SrAl2GeO6 (C2/c, no. 15) | r²SCAN | quadrupole coupling size (Al): 5.06 MHz | highest NQR line (Al): 1.41 MHz | field gradient Vzz (Ge): -7.59 ×10²¹ V/m² | field gradient's asymmetry (Ge): 0.08 | quadrupole coupling size (Ge): 36.0 MHz | highest NQR line (Ge): 5.99 MHz
BaMn2V2O8 (R-3, no. 148) | r2SCAN+U | calculated band gap: 2.5 eV
MoCr3Al2C2 (P3m1, no. 156), +1% biaxial strain in the (10-10) plane | GGA-PBEsol | volume: 12 Å³ per atom
Co2Zn2SnSi (Amm2, no. 38) | PBEsol+DMFT | largest lasting moment of a d shell in the paramagnet: 0.128 μB | largest instantaneous moment of a d shell: 1.317 μB | mass enhancement of the quasiparticles: 1.278
ZnWSe4 (P2/c) | GGA-PBEsol | energy of formation: -0.2 eV per atom
B2 LaTl | PBEsol + SOC | resistivity at 300 K: 67 μΩ cm
CaTe2 (Pa-3, no. 205), oxygen substitutional on tellurium (O_Te) | HSE (remark: further charges may be stable) | transition level above valence band (0/-2): 1.40 eV | transition level below conduction band (0/-2): 1.19 eV
GaSn4Sb5 (R3m, no. 160) | r2SCAN+rVV10 | electron density of states mass: 1.0 m_e | effective density of conduction states at 300 K: 2.6e+19 per cm³ | distance to the next conduction band: 0.24 eV | hole mass: 0.32 m_e | hole density of states mass: 1.2 m_e | effective density of valence states at 300 K: 3.5e+19 per cm³
V2Cr3Si3 (Ibam) | r²SCAN (remark: metallic, and in good metals electrons carry most of the heat) | bulk over shear modulus: 1.05 | longitudinal sound speed: 7.00 km/s | transverse sound speed: 4.53 km/s | mean sound speed: 4.97 km/s | Debye temperature: 635 K | minimum lattice thermal conductivity: 1.6 W/(m K)
MgCa2F6 (P-31m) | GGA-PBEsol | elastic Debye temperature: 485.6 K
La2Mg15Zn2 (R-3m, no. 166) | r²SCAN | mean Bader charge (La): 1.15 e | mean Bader charge (Mg): 0.91 e | mean Bader charge (Zn): -1.37 e
KHBr (C2/m, no. 12) | r2SCAN+rVV10 | volume: 29 Å³ per atom
Sr2Fe2(PO4)3F2 (P-1, no. 2) | r2SCAN+U | bulk modulus: 70 GPa
A15 Cr3Ir, at 15 GPa | PET-OMAD-S (machine-learned potential) | volume: 12 Å³ per atom [experiment: Cr3Ir (Pm-3n) at ambient pressure: volume 12.71 Å³/atom (diffraction)]
Dy(OH)2Cl (P2_1/m, no. 11), n-type carriers | r2SCAN + SOC | Seebeck coefficient at 900 K (doping 1e+18 per cm³): -650 μV/K | Seebeck coefficient at 900 K (doping 1e+19 per cm³): -452 μV/K | Seebeck coefficient at 900 K (doping 1e+20 per cm³): -260 μV/K | Seebeck coefficient at 900 K (doping 1e+21 per cm³): -103 μV/K
In3GaAl2Sb5P (Cm, no. 8) | MS0 | energy of formation: -0.2 eV per atom
Sc3AlO6 (R-3, no. 148), at 300 K | r²SCAN | median free path (heat carriers): 60 nm | median speed (heat carriers): 4.7 km/s | median lifetime (heat carriers): 11 ps
HfTiAs (P4/nmm, no. 129) | r²SCAN | plasma frequency: 3.89 eV | rms Fermi velocity: 4.48 ×10⁵ m/s | resistivity times mean free path: 15.5 ×10⁻¹⁶ Ω m² | lowest plasma frequency: 2.53 eV | highest plasma frequency: 4.41 eV | resistivity times mean free path along best axis: 12.3 ×10⁻¹⁶ Ω m²
K3Cm(PO4)2 (P21/m) | r²SCAN | hole mass (along b): 5.2 m_e | hole mass (at 5° from c): 40 m_e
SrCe(PO4)2 (C2/m, no. 12) | r²SCAN | energy above hull: 54 meV/atom | cohesive energy: 5.95 eV/atom | density: 3.96 g/cm³
cubic titanium disulfide, hole carriers | r2SCAN + SOC (remark: The undoped crystal's own electrons and holes change the coefficient by 10 μV/K or more up to 10¹⁹ per cm³ at 300 K, up to 10²⁰ at 600 K and up to 10²⁰ at 900 K, and the second set's often at heavier doping and lower temperature too. Those values, of which some even have their sign reversed, hang on the gap, and on giving electrons and holes the same relaxation time. r2SCAN usually makes a gap too narrow. HSE06 gives these bands a gap of 0.23 eV) | Seebeck coefficient at 900 K (doping 1e+18 per cm³): 12 μV/K | Seebeck coefficient at 900 K (doping 1e+19 per cm³): 18 μV/K | Seebeck coefficient at 900 K (doping 1e+20 per cm³): 75 μV/K | Seebeck coefficient at 900 K (doping 1e+21 per cm³): 136 μV/K
KBiTiO4 (P2_1/c, no. 14) | r²SCAN | calculated least direct gap: 2.92 eV | calculated band gap with spin-orbit coupling: 2.81 eV
Ca2Zn3Al4Sn (P-4m2, no. 115) | r²SCAN | colour CIELAB (L*): 82 | colour CIELAB (a*): 2 | colour CIELAB (b*): -5 | colour CIELAB (C*): 5
Zr5Mn (C2/m, no. 12) | r²SCAN | field gradient Vzz (Mn): 1.73 ×10²¹ V/m² | field gradient's asymmetry (Mn): 0.08 | quadrupole coupling size (Mn): 13.8 MHz | highest NQR line (Mn): 4.14 MHz